When Mg2Cd3Te5 (R3m) is calculated with B1WC, the calculated band gap is 1.99 eV. In the lab, Cd0.6Mg0.4Te (alloy, F-43m) shows a band gap of 2.35 eV (film, 5 K).

When holes in the valence band of bridgmanite (MgSiO3) (No. 62) is calculated with HSE06 + SOC, the highest power factor over relaxation time (300 K) is 27 ×10¹⁰ W/(m K² s), the highest power factor over relaxation time (600 K) is 49 ×10¹⁰ W/(m K² s) and the highest power factor over relaxation time (900 K) is 58 ×10¹⁰ W/(m K² s).

When Ag6 In1 Sr2 Zn1 (No. 12) is calculated with r²SCAN, the electrons per atom (filled shells, In 5p) is 3.0 and the band centre from the Fermi level (filled shells, In 5p) is -2.08 eV.

We ran r²SCAN on Au3 Pd6 Pt1 (No. 55) and found that its states at Fermi level with spin-orbit coupling is 1.14 per eV per atom.

When Ag4 Au3 Mg2 (No. 12) is calculated with revTPSS (remark: doubtful: it includes the strain energy of another functional's geometry), the formation energy is -0.25 eV/atom.

When Al1 Li4 O6 Sb1 (No. 5) is calculated with r²SCAN, the electrons per atom (filled shells, Al 3p) is 0.7, the band centre from the valence band top (filled shells, Al 3p) is -3.26 eV, the electrons per atom (filled shells, Sb 5s) is 0.7, the band centre from the valence band top (filled shells, Sb 5s) is -7.27 eV, the electrons per atom (filled shells, Sb 5p) is 1.1 and the band centre from the valence band top (filled shells, Sb 5p) is -4.17 eV.

We ran HLE16 on ordered GaP0.4As0.6 (No. 160) and found that its calculated band gap is 1.24 eV. Experimentally, GaP0.4As0.6 (alloy, F-43m) has a band gap of 1.91 eV (300 K).

When Mg1 Ni4 Ti1 (No. 216) is calculated with SevenNet-l3i5 (machine-learned potential), the longitudinal speed of sound in a polycrystal is 6.265 km/s, the transverse speed of sound in a polycrystal is 3.053 km/s and the elastic Debye temperature is 438.6 K.

We ran a dielectric-dependent hybrid + SOC on the LaYO3–Ba0.5Pb0.5HfO3 heterointerface, (001) orientation, at the in-plane lattice constant of Ba0.5Pb0.5HfO3 and found that its hole barrier from the first layer into the second is -0.231 eV, its calculated first layer's gap is 6.871 eV and its calculated second layer's gap is 4.485 eV.

We ran r²SCAN+U+rVV10 on Cl2 Cu1 O2 Pb2 (No. 139) and found that its quadrupole coupling size (Cl) is 1.51 MHz and its highest NQR line (Cl) is 0.753 MHz.

When O5 P1 Sb1 (No. 15) is calculated with r²SCAN, the calculated band gap is 3.70 eV.

When Al1 Nb1 Pd1 Ti1 (No. 99) is calculated with r²SCAN, the mean Bader basin volume (Ti) is 12.4 Å³, the mean Bader basin volume (Nb) is 20.3 Å³, the mean Bader basin volume (Pd) is 21.1 Å³ and the mean Bader basin volume (Al) is 10.4 Å³.

We ran r²SCAN on La5 N6 Sr1 (No. 12) and found that its interband ε2 (0.5 eV) is 5.8, its interband ε2 (0.75 eV) is 1.8, its interband ε2 (1 eV) is 0.72, its interband ε2 (1.25 eV) is 1.8, its interband ε2 (1.5 eV) is 3.5 and its interband ε2 (2 eV) is 3.7.

We ran r²SCAN on the TiAl3-type TaNi3 (1 0 1) surface (Ni-terminated, with Ni and Ta beneath) and found that its work function is 4.47 eV.

We ran PBE0 on CaWO4 (I41/a) and found that its formation energy is -2.68 eV/atom. When it is measured, the formation enthalpy is -1645.2 kJ/mol (scheelite, 298.15 K).

When Ba3 Ca4 O7 (No. 71) (same cell size and shape as Ba3Sr4O7) is calculated with HSE06, the calculated band gap is 3.83 eV.

When Ga1 Ni1 Pt1 (No. 62) is calculated with r²SCAN, the volume is 13.2 Å³/atom.

When sulfur-site fluorine (FS) in Cd2 Hg1 S3 (No. 36) (Wyckoff 4a (0, 0.17, 0.62), at the chemical potential limit that most favors the defect) is calculated with r²SCAN+rVV10 with HSE06 band edges, the formation energy with Fermi level at valence band top (charge +1) is -0.18 eV and the formation energy with Fermi level at valence band top (charge -1) is 2.59 eV.

When C3 Ti5 V1 (No. 12) is calculated with r²SCAN, the unscreened plasma energy of free electrons is 3.07 eV, the least unscreened plasma energy over polarisations is 2.81 eV, the lowest plasmon is 9.52 eV, the sunlight absorbed by an opaque piece is 50 %, the daylight through a 10 nm film is 27 % and the width of hyperbolic range is 0.00 eV.

We ran HSE06 on Cu1 La4 O7 (No. 12) and found that its calculated band gap is 3.24 eV.

We ran HSE06 on the lithium–chlorine complex (LiGa–ClO) in monoclinic Ga2O3 and found that its net spin moment (charge +1) is 2 μB, its net spin moment (charge 0) is 1 μB and its net spin moment (charge -1) is 0 μB.

We ran r²SCAN on C4 Ti4 V3 Zr1 (No. 160) and found that its density of states within about 0.4 eV of the Fermi level is 0.740 states/eV per atom.

When a fluorine self-interstitial (F_i) in Cs1 F2 H4 N1 (No. 62) is calculated with r²SCAN with HSE06 band edges, the zero phonon line (electron capture at charge 0) is 4.87 eV, the relaxation energy (electron capture at charge 0) is 2.64 eV, the emission peak if radiative (electron capture at charge 0) is 2.23 eV and the emission width at 300 K (electron capture at charge 0) is 1.41 eV.

We ran r²SCAN with HSE06's shift on amorphous As45Ge15Se40 (remark: a learned potential made the glass) and found that its refractive index at 1550 nm is 3.067.